Simulation summary

## rhombohedral MgWMoN₄ in R3m
hybrid DFT (HSE06) results
calculated energy band gap: 1.56 eV

## Ba2Zn7F18 in P-1
DFT (r2SCAN) results
calculated energy band gap: 4.98 eV

## monoclinic Cs₄KSnWO₃F₉ in Pm
hybrid DFT (HSE06) results
calculated energy band gap: 5.47 eV

## rhombohedral ordered In₀.₅Ga₀.₅S₀.₇₅Se₀.₂₅ in R3m, (0001) in-plane biaxial strain of -1%
r2SCAN0 results
calculated energy band gap: 2.76 eV

## monoclinic Y₂LuScS₆ in C2/m
AM05 results
calculated energy band gap: 0.53 eV

## SnS2, sheet, +1.2% biaxial strain in its plane
HSE06@PBE results
calculated energy band gap: 2.46 eV

## tetragonal PbTa₂O₆ in P4/mmm
r2SCAN+rVV10 results
calculated energy band gap: 2.63 eV

## orthorhombic Sr₂Ca₄Bi₂MgSiO₆ in Cmcm
hybrid DFT (HSE06) results
calculated energy band gap: 1.75 eV

## Pt2Mo-type VNi2 in Immm, +4.5% shear strain between [010] and [100]
PBEsol+DMFT results
calculated energy band gap: 0.00 eV

## trigonal Fe₂Co₃ in P3m1
PBEsol+DMFT results
calculated energy band gap: 0.00 eV

## hexagonal ordered MoSe₁.₅Te₀.₅ in P6̄m2
HSE06+D3(BJ) results
calculated energy band gap: 0.74 eV
experiment: MoSe1.5Te0.5 (alloy, P63/mmc): optical gap 1.42 eV (1 layer, photoluminescence peak)

## Nb3Ru4Cu in I4/mmm, -2.4% biaxial strain in the (001) plane
DFT (PBEsol) results
calculated energy band gap: 0.00 eV

## monoclinic KCoPO₄·H₂O in Pc
hybrid DFT (HSE06) results
calculated energy band gap: 4.85 eV

## tetragonal ordered Sr₀.₅Ca₀.₅RhGe in P4mm
SCAN results
calculated energy band gap: 0.00 eV

## Ba2BiCoO5 in Ama2
r2SCAN+U results
calculated energy band gap: 1.80 eV

## rhombohedral Sn₃PS₄F₃ in R3
DFT (r2SCAN) results
calculated energy band gap: 2.57 eV

## cubic V₆AuAs in Pm3̄
DFT (r2SCAN) results
calculated energy band gap: 0.00 eV

## Hf2TiSe4S2 in P-1
HSE03 results
calculated energy band gap: 0.75 eV

## tetragonal PbZrO₄ in P4̄2₁m
G0W0 with spin-orbit coupling results
calculated energy band gap: 2.56 eV

## orthorhombic Pb₃SeTe₂ in Immm, +2% biaxial strain in (001), no Poisson relaxation
LC-ωPBE results
calculated energy band gap: 4.44 eV

## orthorhombic Ba₂NiPaS₅ in Cmc2₁
r2SCAN+rVV10 results
calculated energy band gap: 0.41 eV

## triclinic Cu₂ZnSiTeS₃ in P1
hybrid DFT (HSE06) results
calculated energy band gap: 2.32 eV

## rhombohedral Pb₂Ge₃ in R3m, using the Sn₂Ge₃ cell parameters
HSE12 results
calculated energy band gap: 0.00 eV

## Ta4CoSi in I422
DFT (r2SCAN) results
calculated energy band gap: 0.00 eV